Computed values

Q: What does DFT (r2SCAN) give for tetragonal SnOs<sub>4</sub>Hf<sub>3</sub> in P4/mmm?
A: The compression modulus is 238 GPa.

Task: estimate the DFT (r2SCAN) result for tetragonal GaInAu in P4/nmm.
Answer: compression modulus 77 GPa

Q: What does DFT (r2SCAN) give for rhombohedral ZnYAsS in R-3m?
A: The compression modulus is 70 GPa.

Q: What does DFT (r2SCAN) give for Ba6CuAu in P-31c?
A: The compression modulus is 12 GPa.

Q: What does DFT (r2SCAN) give for Cu3NbTe2S2 in Cmm2?
A: The compression modulus is 40 GPa.

Task: estimate the DFT (r2SCAN) result for monoclinic PdY<sub>3</sub>Si<sub>3</sub> in C2/m.
Answer: compression modulus 101 GPa

Q: What does r2SCAN+rVV10 give for tetragonal SnCaP in P4/nmm?
A: The compression modulus is 54 GPa.

Task: estimate the PET-OMat-S (machine-learned potential) result for YPt4In in F-43m.
Answer: compression modulus 158 GPa

Task: estimate the r2SCAN+U result for Mn3O4 in Pbcm.
Answer: compression modulus 159 GPa
Experiment gives it a bulk modulus of 166.6 GPa (high-pressure marokite type, powder, isothermal, zero-pressure value from 10-39 GPa data, derivative assumed 4, static compression).

Task: estimate the DFT (r2SCAN) result for YCu4Hg in F-43m.
Answer: compression modulus 119 GPa

Q: What does hybrid DFT (HSE06) give for Zr3Ti2Zn in P4/mmm?
A: The compression modulus is 103 GPa.

Task: estimate the DFT (r2SCAN) result for monoclinic V<sub>2</sub>RuBaO<sub>8</sub> in C2/m.
Answer: compression modulus 56 GPa

Q: What does PET-OMat-S (machine-learned potential) give for tetragonal In<sub>8</sub>CoLa<sub>2</sub> in P4/mmm?
A: The compression modulus is 56 GPa.

Q: What does PET-OMat-S (machine-learned potential) give for triclinic AgCu<sub>3</sub>Ge<sub>2</sub>Se<sub>2</sub>Te<sub>4</sub> in P1?
A: The compression modulus is 48 GPa.

Q: What does DFT (r2SCAN) give for trigonal FeMnSi in P3m1?
A: The compression modulus is 178 GPa.

Q: What does DFT (r2SCAN) give for hexagonal Zn<sub>15</sub>Cr in P-6m2?
A: The compression modulus is 94 GPa.

Q: What does r2SCAN+rVV10 give for AgSb2TeSe3 in R-3m?
A: The compression modulus is 55 GPa.

Q: What does DFT (r2SCAN) give for triclinic Dy<sub>2</sub>Te<sub>4</sub>SO<sub>14</sub> in P-1?
A: The compression modulus is 54 GPa.

Q: What does DFT (r2SCAN) give for hexagonal Ga<sub>3</sub>ZnY<sub>3</sub>Ge<sub>2</sub> in P-62m?
A: The compression modulus is 82 GPa.

Task: estimate the r2SCAN0, Reuss's bound, as under hydrostatic pressure result for PdCoO<sub>2</sub> delafossite.
Answer: compression modulus 240 GPa
Experimentally, it has a bulk modulus of 224 GPa (3-layer polytype, powder, high-pressure XRD to 10 GPa).

Q: What does DFT (r2SCAN) give for full-Heusler AlTaFe<sub>2</sub>?
A: The compression modulus is 239 GPa.

Q: What does r2SCAN+U give for NiPt(BO3)2 in R-3?
A: The compression modulus is 190 GPa.

Q: What does DFT (PBEsol) give for Ga2Te3 in Cc?
A: The compression modulus is 28 GPa.

Q: What does DFT (PBEsol) give for cubic GaPtV in F-43m?
A: The compression modulus is 175 GPa.